| Crystal | Symmetry | System | Theory | Remark | Result | experiment |
|---|---|---|---|---|---|---|
| LiPr2(CN2)2F3 | C2/c | - | r²SCAN | - | ν of the strongest IR band 2074 cm⁻¹; integrated intensity of the strongest infrared absorption band 6949 km/mol; total infrared absorption intensity 10958 km/mol; ωLO,max 2197 cm⁻¹ | - |
| Cs3Tl2InCl6 | C2/m | - | r2SCAN+rVV10 | - | splitting of the top two valence bands 0.61 eV | - |
| CsPmMgTe3 | P21/m | - | r2SCAN+rVV10 | - | hole effective mass along the b axis 0.53 m₀; mh at 20° to the (100) plane normal 0.92 m₀; hole eff. mass (20° from c) 3.1 m₀ | - |
| LaBS3O12 | C2/c | - | HSE | - | computed band gap 7.6 eV | - |
| ZnIn2SnSb4 | I-42m | holes | r2SCAN+SOC | The undoped crystal's own electrons and holes change the coefficient by 10 μV/K or more up to 10¹⁹ per cm³ at 300 K, up to 10¹⁹ at 600 K and up to 10²⁰ at 900 K, and the second set's often at heavier doping and lower temperature too. Those values, of which some even have their sign reversed, hang on the gap, and on giving electrons and holes the same relaxation time. r2SCAN usually makes a gap too narrow. HSE06 gives these bands a gap of 0.22 eV | peak τ-scaled power factor σS²/τ at 300 K 3.8 ×10¹⁰ W/(m K² s); peak τ-scaled power factor σS²/τ at 600 K 13 ×10¹⁰ W/(m K² s); peak τ-scaled power factor σS²/τ at 900 K 30 ×10¹⁰ W/(m K² s) | - |
| NbFeAs | Pnma | - | r²SCAN | - | pressure dependence ∂νi/∂P of the highest-frequency vibration 3.3 cm-1/GPa; Gruneisen parameter of the highest phonon mode 1.81; lowest Grüneisen parameter among modes from 50 cm-1 upward 0.9; K 161 GPa | - |
| Zn3RuO4 | I4/mmm | - | r²SCAN | - | computed band gap 0.0 eV | - |
| WFeB3 | Cmcm | - | r²SCAN | - | unscreened plasma frequency 3.92 eV; square root of the mean-square Fermi velocity 3.82 ×10⁵ m/s; product of resistivity and mean free path 13.0 ×10⁻¹⁶ Ω m²; minimum plasma frequency 3.26 eV; maximum Drude plasma frequency 4.40 eV; resistivity–mean free path product along the best axis 10.6 ×10⁻¹⁶ Ω m² | - |
| amorphous Hf0.1667Si0.1667O0.6667 | - | interstitial Cu, mean over sites | r²SCAN | the same calculation in HSE06 failed its lab check; a learned potential made the glass | (3+/2+) CTL above the VBM -0.47 eV; (2+/+) CTL above the VBM 0.72 eV; (+/0) CTL above the VBM 4.01 eV; (0/-) CTL above the VBM 3.12 eV; (+/-) CTL above the VBM 3.57 eV | - |
| Tl2MgNpS4 | P2/m | - | r2SCAN+rVV10 | - | mh at 13° to the (001) plane normal 0.35 m₀; valence-band hole effective mass at an angle of 13° to a 1.5 m₀; hole effective mass along the b axis 2.3 m₀ | - |
| amorphous Nb0.58Si0.42O2.29 | - | - | r2SCAN+rVV10 | a learned potential made the glass; the cells have voids | isochoric specific heat capacity from harmonic phonons at 500 K 0.674 J/g·K; isochoric specific heat capacity from harmonic phonons at 600 K 0.706 J/g·K | - |
| LiBGeS4 | I-4 | I-4 order with 78% unlike pairs | r²SCAN | - | E_form -0.7 eV/atom | - |
| tantalum heminitride (Ta2N) | P-31m | (10-11)-oriented surface, 6.7 Å film | HSE | - | work function φ 3.6 eV | - |
| CsRbLiGaH6 | P3m1 | - | GGA-PBEsol | - | bulk elastic modulus 20 GPa | - |
| NaGaPo2 | I4/mcm | - | r2SCAN+rVV10 | - | reflectance at 450 nm 39 %; reflectance at 550 nm 41 %; reflectance at 633 nm 43 %; reflectance at 650 nm 43 % | - |
| PdCu3 | Pmm2 | - | r²SCAN | - | V/N 12 A^3/atom | PdCu3 (P4/mmm): volume 12.50 Å³/atom (diffraction) |